DFT results

[r2SCAN+rVV10] ThGeO4 in I41/amd: ρ_calc = 7.14 g/cm3, energy above the lowest-energy combination of other phases = 19 meV per atom, cohesive energy per atom = 6.69 eV/atom [lab value: density 7.08 g/cm³ (zircon (β), directly measured density)]
[r2SCAN+rVV10] Re₃Se₃SBr in P1̄, triclinic: ρ_calc = 8.46 g/cm3, energy above the lowest-energy combination of other phases = -3 meV per atom, cohesive energy per atom = 5.12 eV/atom
[r2SCAN+rVV10] ReTeS in F-43m: ρ_calc = 8.98 g/cm3, cohesive energy per atom = 4.97 eV/atom
[r²SCAN] BiHfOF5 in P21/m: ρ_calc = 7.46 g/cm3, cohesive energy per atom = 5.20 eV/atom
[r2SCAN+rVV10] TlTeBrF₆ in R3m, rhombohedral: ρ_calc = 5.15 g/cm3, energy above the lowest-energy combination of other phases = 122 meV per atom, cohesive energy per atom = 3.15 eV/atom
[r²SCAN] ZrHf3C4 in Pmmm: ρ_calc = 11.12 g/cm3, mean distance to the closest neighbouring atom = 2.320 angstrom, cell length a = 3.290 angstrom, cell parameter along the b axis = 4.654 angstrom, cell parameter along the c axis = 6.581 angstrom, ⟨dNN⟩ (Hf site, 6-fold coordination) = 2.324 angstrom
[r²SCAN] NaCuZnTe₂ in I4̄m2, tetragonal: ρ_calc = 5.32 g/cm3, energy above the lowest-energy combination of other phases = 96 meV per atom, cohesive energy per atom = 2.70 eV/atom
[r2SCAN+D4] PCl₄ in Cm, monoclinic: ρ_calc = 1.78 g/cm3
[r2SCAN+rVV10] NaAlSi3 in P3m1: ρ_calc = 2.16 g/cm3, cohesive energy per atom = 3.77 eV/atom, DOS at the Fermi level = 0.232 per eV per atom
[r2SCAN+rVV10] Ca₂RuO₃Cl in Cmcm, orthorhombic: ρ_calc = 4.19 g/cm3, energy above the lowest-energy combination of other phases = 144 meV per atom, cohesive energy per atom = 5.31 eV/atom
[r²SCAN] Ho5In3 in I4/mcm: ρ_calc = 8.83 g/cm3, energy above the lowest-energy combination of other phases = 2 meV per atom, DOS at the Fermi level = 0.70 per eV per atom
[GGA-PBEsol] Nb₂AsC MAX phase: ρ_calc = 8.070 g/cm3, mean distance to the closest neighbouring atom = 2.323 angstrom, cell length a = 3.298 angstrom, cell parameter along the c axis = 11.92 angstrom, ⟨dNN⟩ (As site, 12-fold coordination) = 2.978 angstrom [lab value: density 8.05 g/cm³, a = 3.324 Å (powder, X-ray diffraction)]
[r2SCAN+rVV10] VO₂(ClO₂) in P2₁, monoclinic: ρ_calc = 3.16 g/cm3, energy above the lowest-energy combination of other phases = 200 meV per atom, cohesive energy per atom = 4.25 eV/atom
[GGA-PBE] CaSc3ZrSi5 in Ama2: ρ_calc = 3.55 g/cm3, energy above the lowest-energy combination of other phases = 54 meV per atom, cohesive energy per atom = 5.07 eV/atom, DOS at the Fermi level = 0.53 per eV per atom
[r²SCAN] AcAuSn in F-43m: ρ_calc = 9.79 g/cm3, energy above the lowest-energy combination of other phases = 56 meV per atom, cohesive energy per atom = 4.26 eV/atom, DOS at the Fermi level = 0.02 per eV per atom
[r²SCAN] Mg₃ZnO₄ in I4/mmm, tetragonal: ρ_calc = 4.46 g/cm3, energy above the lowest-energy combination of other phases = 22 meV per atom, cohesive energy per atom = 4.86 eV/atom
[r2SCAN+rVV10] TlCrCl₃ in Imma, orthorhombic: ρ_calc = 5.09 g/cm3, energy above the lowest-energy combination of other phases = -14 meV per atom, cohesive energy per atom = 3.40 eV/atom, DOS at the Fermi level = 0.16 per eV per atom
[GGA-PBE] LiMn₂F₆ in P2₁/c, monoclinic: ρ_calc = 3.55 g/cm3, energy above the lowest-energy combination of other phases = -1 meV per atom, cohesive energy per atom = 4.35 eV/atom, DOS at the Fermi level = 0.15 per eV per atom
[r2SCAN+rVV10] RbAuSe₃ in C2/c, monoclinic: ρ_calc = 5.83 g/cm3, energy above the lowest-energy combination of other phases = 33 meV per atom, cohesive energy per atom = 3.07 eV/atom
[r2SCAN+D4] NbTeSe in Pmma, orthorhombic: ρ_calc = 6.68 g/cm3, DOS at the Fermi level = 0.69 per eV per atom
[r²SCAN] CaZnH₄ in I4̄2m, tetragonal: ρ_calc = 2.59 g/cm3, energy above the lowest-energy combination of other phases = 24 meV per atom, cohesive energy per atom = 2.49 eV/atom
[r²SCAN] Ni3Fe2Te2O12 in R3: ρ_calc = 6.12 g/cm3, energy above the lowest-energy combination of other phases = 38 meV per atom
[r²SCAN] fluorite-type PtSn2 in Fm-3m: ρ_calc = 10.56 g/cm3, energy above the lowest-energy combination of other phases = -12 meV per atom, cohesive energy per atom = 4.51 eV/atom, DOS at the Fermi level = 0.30 per eV per atom
[r2SCAN+rVV10] CsZnSiTe3 in C2/m: ρ_calc = 4.65 g/cm3, energy above the lowest-energy combination of other phases = 59 meV per atom, cohesive energy per atom = 3.03 eV/atom
[r2SCAN+rVV10] BiAs₂Te₃I₃ in C2/m, monoclinic: ρ_calc = 5.38 g/cm3, energy above the lowest-energy combination of other phases = 73 meV per atom, cohesive energy per atom = 2.44 eV/atom
[GGA-PBE] Ta2N in P-31m, no spin: ρ_calc = 15.45 g/cm3, cohesive energy per atom = 8.10 eV/atom, DOS at the Fermi level = 0.32 per eV per atom [lab value: Ta2N (P63/mmc): density 15.6 g/cm³ (300 K, bulk material), cohesive energy 7.98 eV per atom (atomization enthalpy at 298 K, thermochemical cycle)]
[r²SCAN] Rb₂AgO₂ in Immm, orthorhombic: ρ_calc = 5.42 g/cm3, energy above the lowest-energy combination of other phases = 89 meV per atom, cohesive energy per atom = 2.88 eV/atom
[r²SCAN] Tl₂Mn₃Se₄ in Ibam, orthorhombic: ρ_calc = 6.21 g/cm3, energy above the lowest-energy combination of other phases = -23 meV per atom, cohesive energy per atom = 3.46 eV/atom
[r2SCAN+U] Sr₂Co₂O₅ in Cmmm, orthorhombic: ρ_calc = 5.46 g/cm3
[r2SCAN+rVV10] LiMg2InTe3 in P3m1: ρ_calc = 4.20 g/cm3, cohesive energy per atom = 3.03 eV/atom
[r2SCAN+U] CdFeF₄ in I4₁/a, tetragonal: ρ_calc = 5.42 g/cm3, energy above the lowest-energy combination of other phases = 45 meV per atom
[r2SCAN+U] BiNiReO₆ in Cc, monoclinic: ρ_calc = 6.74 g/cm3, energy above the lowest-energy combination of other phases = 47 meV per atom